Simulation summary

At the DFT (r2SCAN) level, CaMgAuIn (Cmc21) shows a compression modulus of 57 GPa.
At the DFT (r2SCAN) level, tetragonal ScV2Ga4 (I4/mmm, no. 139) shows a compression modulus of 110 GPa.
At the rev-vdW-DF2 level, monoclinic Ca4LaO(BO3)3 (Cm, no. 8) shows a compression modulus of 99 GPa.
At the DFT (r2SCAN) level, monoclinic Sr2Ca3Si2N6 (C2/m, no. 12) shows a compression modulus of 95 GPa.
At the DFT (r2SCAN) level, tetragonal Zn2SnSiAs4 (I-4, no. 82) shows a compression modulus of 69 GPa.
At the DFT (r2SCAN) level, monoclinic Ni2VSe4 (C2/m, no. 12) shows a compression modulus of 75 GPa.
At the DFT (r2SCAN) level, KAu4In6 (P-6m2) shows a compression modulus of 65 GPa.
At the DFT (r2SCAN) level, hexagonal SrIn2P2 (P6_3/mmc, no. 194) shows a compression modulus of 57 GPa.
At the PET-OMat-S (machine-learned potential) level, Hf3Zr5Zn2 (Amm2) shows a compression modulus of 93 GPa.
According to DFT (r2SCAN), orthorhombic W2CoB2 (Immm, no. 71) has a compression modulus of 359 GPa.
At the DFT (r2SCAN) level, Hf4CoAg (P4/mmm) shows a compression modulus of 125 GPa.
According to vdW-DF3-opt2, Sr2AuSb (P4/mmm) has a compression modulus of 42 GPa.
According to DFT (PBEsol), trigonal Al3PAsSb (P3m1, no. 156) has a compression modulus of 68 GPa.
At the r²SCAN+U level, trigonal K2Fe2O(BO3)2 (P321, no. 150) shows a compression modulus of 48 GPa.
As measured, TmZn (Pm-3m) has a bulk modulus of 70.7 GPa (300 K). According to r²SCAN0, CsCl-type TmZn has a compression modulus of 73 GPa.
At the r²SCAN+rVV10 level, Ca2CuZn2P3 (P63/mmc) shows a compression modulus of 79 GPa.
At the DFT (r2SCAN) level, cubic EuRh2 (Fd-3m, no. 227) shows a compression modulus of 137 GPa.
At the DFT (r2SCAN) level, monoclinic LaMg9Zn3 (C2/m, no. 12) shows a compression modulus of 48 GPa.
According to DFT (r2SCAN), cubic La3Al5O12 (Ia-3d, no. 230) has a compression modulus of 172 GPa.
At the r²SCAN+rVV10 level, C4H8AgNO3S2 (P21/c) shows a compression modulus of 15 GPa.
At the DFT (r2SCAN) level, tetragonal ScNi4Zn8 (I4/mmm, no. 139) shows a compression modulus of 129 GPa.
At the HSE06+D3(BJ) level, triclinic Sn4S6TeSe (P1, no. 1) shows a compression modulus of 38 GPa.
According to DFT (r2SCAN), tetragonal ScFe4Al8 (I4/mmm, no. 139) has a compression modulus of 123 GPa.
At the r²SCAN+rVV10 level, triclinic C15H12N4OS (P-1, no. 2) shows a compression modulus of 14 GPa.
At the DFT (r2SCAN) level, TaWMoRe (F-43m) shows a compression modulus of 296 GPa.
At the DFT (r2SCAN) level, NiPd2Sn4 (C2/m) shows a compression modulus of 103 GPa.
According to DFT (r2SCAN), tetragonal Ru2HfAl (P4/mmm, no. 123) has a compression modulus of 213 GPa.
According to DFT (r2SCAN), monoclinic Ba2AgAu (P2_1/m, no. 11) has a compression modulus of 28 GPa.
According to r²SCAN+rVV10, tetragonal La5RuSe4 (I4/m, no. 87) has a compression modulus of 63 GPa.
Experimentally, Ca (Fm-3m) has a bulk modulus of 18.4 GPa (quoted experiment). At the DFT (r2SCAN) level, fcc Ca shows a compression modulus of 18 GPa.
At the DFT (r2SCAN) level, monoclinic ordered FeTe1.5Se0.5 (Pm, no. 6) shows a compression modulus of 49 GPa.
At the r²SCAN+rVV10 level, orthorhombic HoOCl (Pmmn, no. 59) shows a compression modulus of 35 GPa.